DFT results

r2SCAN run on LiLuSn (No. 186) finished: volume = 21.8 Å³ per atom
LDA run on MoPt2Ni (No. 123) finished: density of states within about 0.2 eV of the Fermi level = 1.577 states/eV per atom, mean Fermi velocity = 2.663 10⁵ m/s, largest spin moment on one atom = 0.000 μB
r2SCAN run on Rb3Li2ZnF9 (No. 164) finished: colour CIELAB (L*) = 27, colour CIELAB (a*) = 12, colour CIELAB (b*) = -42, colour CIELAB (C*) = 43
HSE06 run on BiF3 (Pnma), (100) surface, 9.8 Å film finished: surface energy = 0.40 J/m²
r2SCAN run on ScZnIn (P63/mmc) finished: resistivity times mean free path along worst axis = 18.0 ×10⁻¹⁶ Ω m²
WC run on Ga2Te5 (No. 87), Pb_Ga defect, 1 in every 16 substituted (remark: doubtful: the moment doesn't fit the electron count, so bands are partly filled on this k-mesh) finished: computed widest gap near the Fermi level = 0.500 eV, computed gap between filled and empty levels = 0.000 eV; vs experimental value: Ga2Te5 (I4/m): smallest direct gap = 1.36 eV (film, optical absorption corrected for scattering)
r2SCAN run on YRhGe (Pnma), (001) surface, ending in Y over Ge finished: surface energy = 1.67 J/m²
r2SCAN+rVV10 run on GaSnBrCl2 (P21/m) finished: energy above hull = 136 meV/atom, cohesive energy = 2.99 eV/atom, density = 3.47 g/cm³, formation energy with spin-orbit coupling = -0.863 eV/atom
r2SCAN+rVV10 run on Fm-3m LiF(100) on Fm-3m NaF(100) finished: work of separation = 0.267 J/m², shortest distance across = 2.04 Å, interface dipole = -0.0621 eV
r2SCAN run on NiB (No. 51) finished: formation energy = 0.04 eV per atom; vs experimental value: NiB (Cmcm): formation enthalpy = -46 kJ/mol (quoted from thermochemical reference data)
r2SCAN+U shifted to the HSE06 gap run on Cs3MoF7 (No. 127) finished: computed onset above band gap = 3.20 eV, onset of direct absorption at 10 per μm = 6.05 eV, direct absorption at 589 nm = 0.00 per μm, efficiency of an ideal solar cell 0.5 μm thick by direct absorption = 0.1 %
HSE06 with spin–orbit coupling run on HgSO4 (Pmn21), holes finished: Seebeck coefficient at 600 K (doping 1e+18 per cm³) = 770 μV/K, Seebeck coefficient at 600 K (doping 1e+19 per cm³) = 572 μV/K, Seebeck coefficient at 600 K (doping 1e+20 per cm³) = 374 μV/K, Seebeck coefficient at 600 K (doping 1e+21 per cm³) = 180 μV/K
r2SCAN+U run on Mn2Ti3V(PO4)6 (No. 1) finished: magnetic moment = 0.00 μB per atom
r2SCAN with HSE06's opening run on a-SiO2/mostly crystalline HfO2 interface with a 75/25 Sr/Pr mixed-oxide layer (remark: a learned potential made the glass; 4f levels left out) finished: computed slab gap = 4.859 eV
r2SCAN+rVV10 run on Pb(SCN)2 (No. 15) finished: energy above hull = 250 meV/atom, cohesive energy = 4.85 eV/atom, density = 4.18 g/cm³, formation energy with spin-orbit coupling = 0.090 eV/atom; vs experimental value: density = 3.82 g/cm³ (298 K), formation enthalpy = 115.06 kJ/mol
PET-OMat-S (machine-learned potential) run on YAlGa (No. 187) finished: lowest optical phonon at the zone centre (negative if imaginary) = 80.02 cm⁻¹